r²SCAN+rVV10 predicts that NiTe2V (010) in Pmna, #53 has a work function of 4.68 eV.
r²SCAN gives the (111) surface of B2 NiAl in Pm-3m (ending in Ni over Al) a work function of 4.45 eV. When NiAl (CsCl structure (B2), Pm-3m) is measured, the work function is 4.81 eV ((110) face, photoemission low-energy cutoff).
r²SCAN gives TiAl3-type Pd3V (001) (top layer VPd, then 2 Pd) a work function of 4.63 eV.
r²SCAN gives InSc (101) in P4/mmm, #123 a work function of 4.05 eV.
r²SCAN gives InRh2Y (331) in Fm-3m, #225 a work function of 3.52 eV.
GGA-PBEsol gives Pt3Ti2 (010) in Cmcm, #63 (film thickness 4.7 Å) a work function of 4.64 eV.
r²SCAN predicts that AgPt4Sr (111) in F-43m, #216 (top layer Ag, then 3 Pt) has a work function of 4.40 eV.
r²SCAN predicts that Ni2PtSi4 (11-1) in C2/m, #12 (spin-paired calculation) has a work function of 4.87 eV.
r²SCAN predicts that N2SnTi3 (10-10) in P63/mmc, #194 has a work function of 3.35 eV.
r²SCAN predicts that Ge4Ni7 (141) in Imm2, #44 (top layer NiGe, then 4 Ni) has a work function of 4.84 eV.
r²SCAN predicts that Al4CuSc (116) in I4/mmm, #139 has a work function of 4.33 eV.
r²SCAN gives the (010) surface of NbPdSi in Pnma (9.4 Å film) a work function of 4.41 eV.
HISS gives Bi2SSc2Sr2 (100) in I4/mmm, #139 (film thickness 9.7 Å) a work function of 2.88 eV.
r²SCAN predicts that HfN4Ti3 (210) in Pm-3m, #221 (top layer TiN (out of HfTiN2), then Ti2N2) has a work function of 2.86 eV.
LDA gives the (110) surface of Ag9Cu in P4/m (13.5 Å film) a work function of 4.23 eV.
r²SCAN+rVV10 gives a (10-17) slab of pilsenite (Bi4Te3) a work function of 4.17 eV.
r²SCAN predicts that CuNiSc (211) in Imma, #74 (spin-paired calculation) has a work function of 3.79 eV.
r²SCAN gives CoFe4Nd (11-20) in P-6m2, #187 a work function of 3.73 eV.
r²SCAN predicts that the (0001) surface of Li3Ga2 in R-3m (ending in Li over Ga) has a work function of 2.44 eV.
WC gives a (001) film of YRuSn2 (about 11 Å thick (on the ordered crystal's own axes), with Pb for the outermost Sn) a work function of 3.66 eV.
GGA-PBEsol gives C2FSc4 (11-20) in R-3m, #166 (film thickness 6.6 Å) a work function of 3.04 eV.
r²SCAN+rVV10 gives TiV2 (20-21) in P-3m1, #164 a work function of 3.57 eV.
GGA-PBEsol gives CsCl-type InRh (221) a work function of 4.48 eV.
r²SCAN gives CoFe5 (110) in Cmmm, #65 (top layer half a layer of Fe, then Fe, Fe and Co) a work function of 4.21 eV.